[r2SCAN+rVV10] La2YP2 in #127: shear modulus = 42.6 GPa, E = 107 GPa, lateral contraction ratio ν = 0.26, density = 5.59 g cm⁻³, bulk modulus = 74.3 GPa, universal anisotropy index A^U = 0.06
[r2SCAN+U] Sr2MnSnO6 in #123: shear modulus = 110 GPa, E = 273 GPa, lateral contraction ratio ν = 0.24, density = 6.04 g cm⁻³, bulk modulus = 173 GPa, universal anisotropy index A^U = 0.02
[r2SCAN] Mn2PdAu3 in #65: shear modulus = 38.7 GPa, E = 106 GPa, lateral contraction ratio ν = 0.37, density = 13.7 g cm⁻³, bulk modulus = 136 GPa, universal anisotropy index A^U = 1.5
[r2SCAN+U+rVV10] double perovskite Sr2CuTeO6: shear modulus = 57 GPa, E = 152 GPa
[r2SCAN+U] Li3Ni2OsO6 in #12: shear modulus = 66.7 GPa, E = 170 GPa, lateral contraction ratio ν = 0.27, density = 6.42 g cm⁻³, bulk modulus = 122 GPa, universal anisotropy index A^U = 0.70
[r2SCAN] CaPt3Ga2 in P6/mmm: shear modulus = 74.5 GPa, E = 192 GPa, lateral contraction ratio ν = 0.29, density = 11.9 g cm⁻³, bulk modulus = 147 GPa, universal anisotropy index A^U = 0.12
[r2SCAN] Ca2Pd2Ge in #43: shear modulus = 26 GPa, E = 69 GPa
[r2SCAN] Ra3V4O13 in C2/c: shear modulus = 16 GPa, E = 43 GPa
[r2SCAN+U+rVV10] quadruple perovskite Cs4Bi2MnCl12: shear modulus = 10.3 GPa, E = 26.5 GPa, lateral contraction ratio ν = 0.28, density = 4.01 g cm⁻³, bulk modulus = 20.3 GPa, universal anisotropy index A^U = 0.00
[r2SCAN+rVV10] Na6CdBr6Cl2 in #225: shear modulus = 13.4 GPa, E = 33.5 GPa, lateral contraction ratio ν = 0.25, density = 3.44 g cm⁻³, bulk modulus = 22.1 GPa, universal anisotropy index A^U = 0.34
[r2SCAN] LiMgMn2GeAs in #129: shear modulus = 39 GPa, E = 95 GPa
[r2SCAN] HfZr3Pd in #107: shear modulus = 43 GPa, E = 114 GPa
[r2SCAN+U] Ba2Mn(AsO4)2 in #14: shear modulus = 24.4 GPa, E = 64.6 GPa, lateral contraction ratio ν = 0.32, density = 4.78 g cm⁻³, bulk modulus = 60.6 GPa, universal anisotropy index A^U = 0.57
[r2SCAN] Ni2Pt in #71: shear modulus = 92.1 GPa, E = 243 GPa, lateral contraction ratio ν = 0.32, density = 14 g cm⁻³, bulk modulus = 227 GPa, universal anisotropy index A^U = 0.63
[r2SCAN+rVV10] Sc(OH)I2·5H2O in #2: shear modulus = 6.6 GPa, E = 17.6 GPa, lateral contraction ratio ν = 0.33, density = 2.62 g cm⁻³, bulk modulus = 14.1 GPa, universal anisotropy index A^U = 2.6
[r2SCAN] LaMgPt2Si2 in #164: shear modulus = 51.6 GPa, E = 136 GPa, lateral contraction ratio ν = 0.32, density = 9.00 g cm⁻³, bulk modulus = 122 GPa, universal anisotropy index A^U = 0.48
[r2SCAN] Gd3Cu3Sb4 in #220: shear modulus = 54 GPa, E = 132 GPa
[r2SCAN] Sr2AuN in #160: shear modulus = 24.9 GPa, E = 63.7 GPa, lateral contraction ratio ν = 0.28, density = 6.63 g cm⁻³, bulk modulus = 48.0 GPa, universal anisotropy index A^U = 0.06
[r2SCAN] CuGeP2 in #122: shear modulus = 23.5 GPa, E = 65.0 GPa, lateral contraction ratio ν = 0.38, density = 4.43 g cm⁻³, bulk modulus = 92.8 GPa, universal anisotropy index A^U = 3.6
[r2SCAN] LaRhAl4Ge2 in #123: shear modulus = 51.5 GPa, E = 132 GPa, lateral contraction ratio ν = 0.28, density = 5.49 g cm⁻³, bulk modulus = 100 GPa, universal anisotropy index A^U = 0.25
[r2SCAN] Sr(NO3)2 in #205: shear modulus = 14.0 GPa, E = 37.2 GPa, lateral contraction ratio ν = 0.33, density = 3.00 g cm⁻³, bulk modulus = 37.2 GPa, universal anisotropy index A^U = 0.90; vs observed: shear modulus = 13.8 GPa (298 K, Hill average of single-crystal elastic constants), Young's modulus = 30.9 GPa (293 K, Hill average of single-crystal elastic constants), Poisson's ratio = 0.302 (298 K, Hill average of single-crystal elastic constants), density = 2.99 g/cm³ (288 to 298 K), bulk modulus = 33.66 GPa (293 K, from ultrasonic elastic constants)
[r2SCAN] ScHfTaO6 in #102: shear modulus = 106 GPa, E = 273 GPa, lateral contraction ratio ν = 0.29, density = 7.64 g cm⁻³, bulk modulus = 216 GPa, universal anisotropy index A^U = 1.6
[r2SCAN] Fe5IrPt2 in #139: shear modulus = 61.2 GPa, E = 167 GPa, lateral contraction ratio ν = 0.37, density = 13.3 g cm⁻³, bulk modulus = 210 GPa, universal anisotropy index A^U = 2.3
[r2SCAN] La2YCu in #99: shear modulus = 23.6 GPa, E = 58.9 GPa, lateral contraction ratio ν = 0.25, density = 6.10 g cm⁻³, bulk modulus = 39.1 GPa, universal anisotropy index A^U = 0.19
[r2SCAN] Y4Cu2ZnGa in R-3m: shear modulus = 36.7 GPa, E = 93.9 GPa, lateral contraction ratio ν = 0.28, density = 5.86 g cm⁻³, bulk modulus = 70.8 GPa, universal anisotropy index A^U = 0.16
[r2SCAN] NaFeAs in #129: shear modulus = 31.1 GPa, E = 76.5 GPa, lateral contraction ratio ν = 0.23, density = 4.51 g cm⁻³, bulk modulus = 46.8 GPa, universal anisotropy index A^U = 0.29; vs observed: bulk modulus = 52.3 GPa (powder, synchrotron X-ray diffraction below 2.1 GPa)
[r2SCAN] CoRh2Pt in P4/mmm: shear modulus = 125 GPa, E = 320 GPa, lateral contraction ratio ν = 0.28, density = 14 g cm⁻³, bulk modulus = 247 GPa, universal anisotropy index A^U = 0.55
[r2SCAN] MoAl12 in Im-3: shear modulus = 65.4 GPa, E = 160 GPa
[r2SCAN+rVV10] BaSi2-type BaGe2: shear modulus = 21 GPa, E = 53 GPa
[r2SCAN+U] ZnCr2TiO6 in #146: shear modulus = 93.7 GPa, E = 245 GPa, lateral contraction ratio ν = 0.31, density = 5.19 g cm⁻³, bulk modulus = 211 GPa, universal anisotropy index A^U = 0.05
[r2SCAN] RbInMo2O8 in #164: shear modulus = 18 GPa, E = 45 GPa
[r2SCAN] MoMnAs in F-43m: shear modulus = 93.5 GPa, E = 246 GPa, lateral contraction ratio ν = 0.31, density = 8.50 g cm⁻³, bulk modulus = 219 GPa, universal anisotropy index A^U = 0.03